rhombohedral Ba2OS (R-3m, #166) by DFT-HSE06 -> calculated E_g^dir 3.18 eV
tetragonal ordered Na0.6Li1.4S (I4mm, #107) by r2SCAN+rVV10 -> calculated E_g^dir 4.00 eV
cubic cesium barium chloride CsBaCl3 (Pm-3m, #221) by r2SCAN0 -> calculated E_g^dir 7.15 eV, density ρ 2.92 g/cc, energy above the convex hull of competing phases 97 meV atom⁻¹
RbGaSb2 (P21/m) by DFT-HSE06 -> calculated E_g^dir 0.67 eV
Pb3Hf2O7 (I4/mmm) by HSE06+D3 -> calculated E_g^dir 3.04 eV, density ρ 10.36 g/cc, energy above the convex hull of competing phases 105 meV atom⁻¹
rhombohedral sodium mercury phosphide Na4HgP2 (R-3m, #166) by DFT-HSE06 -> calculated E_g^dir 1.77 eV
weberite-type TaLa3O7 by r2SCANh -> calculated E_g^dir 4.98 eV, density ρ 7.17 g/cc, energy above the convex hull of competing phases -53 meV atom⁻¹; vs experimental value: band gap = 4.6 eV (orthorhombic weberite)
cubic barium titanium tin oxide Ba2TiSnO6 (Fm-3m, #225) by r2SCANh -> calculated E_g^dir 4.41 eV, density ρ 6.72 g/cc
tetragonal radium zirconium selenide Ra2ZrSe4 (I4/mmm, #139) by r2SCAN+rVV10 -> calculated E_g^dir 0.77 eV
orthorhombic intermetallic Cs2AuBi (Cmcm, #63) by DFT-HSE06 -> calculated E_g^dir 1.51 eV
LiScS2 (Pmmn) by r2SCANh -> calculated E_g^dir 2.54 eV, density ρ 2.67 g/cc, energy above the convex hull of competing phases 29 meV atom⁻¹
trigonal PbB2F8 (P-3m1, #164) by DFT-HSE06 -> calculated E_g^dir 7.70 eV
trigonal Mg2Y3N4Cl (P3m1, #156) by DFT-HSE06 -> calculated E_g^dir 2.44 eV
orthorhombic europium yttrium aluminum oxide EuYAl2O6 (Pmc2_1, #26) by DFT-r2SCAN -> calculated E_g^dir 0.72 eV
Cs2ThO3 (P63/mcm) by DFT-HSE06 -> calculated E_g^dir 4.02 eV
InAgRb2Cl6 double perovskite by DFT-HSE06 -> calculated E_g^dir 2.33 eV
rhombohedral cesium palladium selenide Cs2Pd3Se5 (R-3m, #166) by HSEsol -> calculated E_g^dir 1.72 eV, density ρ 5.55 g/cc, energy above the convex hull of competing phases 33 meV atom⁻¹
triclinic Mn2OF5 (P1, #1) by DFT-HSE06 -> calculated E_g^dir 2.79 eV, density ρ 3.83 g/cc
tetragonal cesium sodium manganese chloride Cs2NaMnCl6 (I4/mmm, #139) by r2SCAN+U -> calculated E_g^dir 0.60 eV
tetragonal lithium indium aluminum sulfide Li2InAlS4 (P-42m, #111) by r2SCAN+rVV10 -> calculated E_g^dir 2.84 eV
Y2CI2 (P-3m1) by DFT-HSE06 -> calculated E_g^dir 1.60 eV
orthorhombic GaSnO4B (Pnma, #62) by DFT-HSE06 -> calculated E_g^dir 3.94 eV
rhombohedral PbBa2TeO6 (R-3, #148) by DFT-HSE06 -> calculated E_g^dir 4.02 eV
monoclinic Mn5O10H2 (Cm, #8) by r2SCAN+U -> calculated E_g^dir 1.30 eV
rhombohedral thallium praseodymium silver telluride TlPrAg2Te3 (R3m, #160) by DFT-HSE06 (remark: 4f levels left out) -> calculated E_g^dir 1.48 eV
CsSnBr2Cl (Pnma) by DFT-HSE06 -> calculated E_g^dir 1.29 eV, calculated energy gap including spin-orbit interaction 1.02 eV; vs experimental value: CsSnBr2Cl (alloy, Pm-3m): band gap = 2.1 eV (diffuse reflectance)
rhombohedral cesium niobium rhenium oxide Cs2Nb3ReO12 (R3m, #160) by DFT-r2SCAN -> calculated E_g^dir 2.45 eV
orthorhombic zinc titanium nitride (Pmc2_1, #26) by DFT-HSE06 -> calculated E_g^dir 3.75 eV
monoclinic sodium calcium hafnium oxide Na2CaHfO4 (C2/m, #12) by DFT-HSE06 -> calculated E_g^dir 5.55 eV, density ρ 5.29 g/cc, energy above the convex hull of competing phases 28 meV atom⁻¹
tetragonal Ag4BaTeSe2 (P4/mmm, #123) by DFT-HSE06 -> calculated E_g^dir 0.65 eV
Li4BN2(N3) (P4/mmm) by DFT-HSE06 -> calculated E_g^dir 4.50 eV
BaCaPBr (R3m) by r2SCAN+rVV10 -> calculated E_g^dir 1.71 eV